Computed values

## O8Sc3Y (Cm), (010)-plane biaxial strain: +1.6%
r²SCAN results
remark: without LO-TO splitting
top zone-centre optical mode: 939 1/cm

## BaO8P2Sn (C2/m), K(Ba), at the chemical potential limit most favorable to the defect
r2SCAN with HSE06 band edges results
remark: further charges may be stable
E_form at the VBM (q = 0): 1.26 eV
E_form at the VBM (q = -1): 2.85 eV

## Cl3Nd3O6U (P63/m), evaluated at temperature T = 300 K
r²SCAN results
phonon thermal conductivity along the a axis: 1.1 W m⁻¹ K⁻¹
κL along b: 1.1 W m⁻¹ K⁻¹
lattice part of the thermal conductivity along c: 2.5 W m⁻¹ K⁻¹

## Bi2Li3Y (P-3m1), hole carriers
HSE06+SOC results
Seebeck coefficient S at T = 900 K and doping concentration 1e+18 cm⁻³: -23 μV K⁻¹
Seebeck coefficient S at T = 900 K and doping concentration 1e+19 cm⁻³: -21 μV K⁻¹
Seebeck coefficient S at T = 900 K and doping concentration 1e+20 cm⁻³: 1 μV K⁻¹
Seebeck coefficient S at T = 900 K and doping concentration 1e+21 cm⁻³: 40 μV K⁻¹

## Ac2Lu2STe5 (Cm), (010)-plane biaxial strain: -2.4%
BEEF-vdW results
lowest optical-branch frequency at the BZ center (negative for an imaginary mode): 28.06 1/cm

## CuAuSn (I4/mmm), (110) surface, ending in half a plane of Cu over AuSn
r²SCAN results
specific surface energy: 0.77 J/m²

## Cs2CaI3Cl (Immm)
PBEsol results
average high-frequency dielectric constant: 3.170
directionally averaged long-wavelength refractive index: 1.780

## LaPaS6Sr2 (R3)
r2SCAN+rVV10 results
avg. Bader vol. (Sr): 20.2 Å^3
avg. Bader vol. (La): 21.4 Å^3
avg. Bader vol. (Pa): 18.8 Å^3
avg. Bader vol. (S): 34.1 Å^3

## CsCl-type TlBr (Pm-3m)
LDA results
calculated minimum direct band gap: 1.357 eV
observed: smallest direct gap = 3.05 eV (optical)

## AlMnPt2 (I4/mmm)
r²SCAN results
cell volume per atom: 14.7 A^3/atom

## F8SnSr2 (Cm)
r²SCAN results
E_form: -3.54 eV/atom

## Mn3Pt2 (P4/mmm), -2% uniaxial strain parallel to [100]
PBEsol results
remark: not the ground state; doubtful
DOS within ~0.2 eV of EF: 0.912 states/eV per atom
spin polarization near the Fermi level: 15.27 %
largest on-site spin moment: 3.676 Bohr magnetons
energy difference ΔE with respect to the unstrained lattice: 3.465 meV/atom
uniaxial normal stress (compression negative): -2.932 GPa

## D024 ZrPd3 (P63/mmc)
r²SCAN results
unscreened plasma frequency: 2.9 eV
RMS Fermi speed: 0.51 ×10⁶ m/s
logarithmic average phonon frequency ω_log: 17 meV
α²F(ω)/ω-weighted RMS phonon energy: 18 meV
λ⟨ω²⟩: 39 meV²
phonon energy at 50% of the integrated e-ph coupling strength λ: 18 meV

## Cs4S14Ti3 (C2/c)
TPSSh results
calculated widest DOS gap near the Fermi level EF: 2.062 eV
calculated energy gap between occupied and unoccupied states: 2.062 eV

## TiTaB2 (Pmmm), (111) surface
r²SCAN results
workfunction: 4.35 eV

## P6Sn2Sr5 (Pbam)
r2SCAN+rVV10 results
mean Bader charge on strontium atoms: 1.44 e
mean Bader charge on tin atoms: 0.80 e
mean Bader charge on phosphorus atoms: -1.46 e

## Fe5GeNi6 (Immm)
r²SCAN results
E_form: -0.12 eV/atom

## CdNPPu (R-3m)
r²SCAN results
E_form: -0.88 eV/atom

## monoclinic HfO2, Y(Hf)-Ta(Hf) pair
HSE06 results
binding energy of the complex for (Ta(Hf)–Y(Hf))• formed from Ta(Hf)• + Y(Hf)× (positive = bound): 0.13 eV
binding energy of the complex for (Ta(Hf)–Y(Hf))× formed from Ta(Hf)• + Y(Hf)′ (positive = bound): 0.31 eV
binding energy of the complex for (Ta(Hf)–Y(Hf))′ formed from Ta(Hf)× + Y(Hf)′ (positive = bound): 0.08 eV
binding energy of the complex for (Ta(Hf)–Y(Hf))′′ formed from Ta(Hf)′ + Y(Hf)′ (positive = bound): -0.13 eV

## HgO7S2 (P21/c)
r²SCAN results
effective electron mass at 4° to the ab-plane normal: 0.94 m0
conduction-band effective mass at 4° from the a axis: 1.1 m0
effective electron mass in the b direction: 1.2 m0

## AlLaMg (P63mc)
r²SCAN results
unscreened free-electron (Drude) plasma energy: 1.55 eV
smallest principal value of unscreened ħω_p: 1.02 eV
lowest volume plasmon energy Ep: 11.42 eV
solar absorptance αs (opaque): 44 %
T_lum (film thickness 10 nm): 20 %
width of the hyperbolic region: 0.00 eV

## MoPt2 (Immm), -1.5% uniaxial deformation along [100], cell otherwise fixed
HSE06 results
lowest optical-branch frequency at the BZ center (negative for an imaginary mode): 115.3 1/cm

## NaNbO2 (P63/mmc)
r²SCAN results
E_form: -2.47 eV/atom

## TeI (P-3m1)
r2SCAN+D4 results
magnetic moment: 0.00 μ_B/atom

## HfPtGa6 (R-3m)
r²SCAN results
cell volume per atom: 18.3 A^3/atom

## Ca2Cs2NpS6 (C2/m)
r2SCAN+rVV10 results
calculated minimum vertical gap between the valence and conduction bands: 1.40 eV
calculated band gap including spin-orbit coupling: 1.34 eV

## AsCaLaS (R3m)
r2SCAN and r2SCAN+rVV10 results
εs: 19.7

## CuGaSe4Zn2 (R3m)
r²SCAN results
copper electric field gradient (Vzz): 5.23 ×10²¹ V/m²
asymmetry parameter η of the Cu EFG tensor: 0.00
magnitude of the Cu quadrupole coupling constant: 27.8 MHz
highest nuclear quadrupole resonance frequency of copper: 13.9 MHz
gallium electric field gradient (Vzz): -1.24 ×10²¹ V/m²
asymmetry parameter η of the Ga EFG tensor: 0.00

## AgP15 (P-1), electrons
r2SCAN+SOC results
remark: The undoped crystal's own electrons and holes change the coefficient by 10 μV/K or more up to 10¹⁸ per cm³ at 900 K, and the second set's often at heavier doping and lower temperature too. Those values hang on the gap, and on giving electrons and holes the same relaxation time. r2SCAN usually makes a gap too narrow. HSE06 gives these bands a gap of 1.64 eV
maximum power factor per unit relaxation time (PF/τ) at 300 K: 8.4 ×10¹⁰ W/(m K² s)
maximum power factor per unit relaxation time (PF/τ) at 600 K: 19 ×10¹⁰ W/(m K² s)
maximum power factor per unit relaxation time (PF/τ) at 900 K: 26 ×10¹⁰ W/(m K² s)

## Mg5Y (P-62m)
r²SCAN results
real part of the dielectric function at 633 nm: -9.6
absorptive part ε2 of the complex permittivity for 633 nm light: 21

## AlMgSr2 (P4/mmm)
r²SCAN results
small-sphere absorption in water over the 400–700 nm range: 33 μm²/μm³
small-sphere absorption in water over the 700–1350 nm range: 7.5 μm²/μm³

## ZrCuKSe$_3$ (Cmcm), substitutional Sm on the Cu site
r2SCAN with HSE06 band edges results
remark: further charges may be stable
unpaired electron count excluding 4f shells at charge +2: 0.00
unpaired electron count excluding 4f shells at charge +1: 1